* AgZr4InC2 in P-6m2, No. 187: PET-MAD-S 1.6 (machine-learned potential) (remark: without LO-TO splitting) highest zone-center phonon frequency 543 cm⁻¹
* zinc-blende ZnSe in F-43m: PET-MAD-S 1.6 (machine-learned potential) volume 22.7 Å³ per atom [measured: volume 22.55 Å³/atom (diffraction)]
* CuHg2InS4 in Pmn21, No. 31: DFT-HSE06 calculated band gap 0.72 eV
* CuNbO3F in P-1, No. 2, (001)-oriented surface, O-terminated, with O and Cu beneath: DFT-r2SCAN filled surface states above valence top 0.39 eV, empty surface states below conduction bottom 0.61 eV, tensile surface stress averaged over directions 1.4 N/m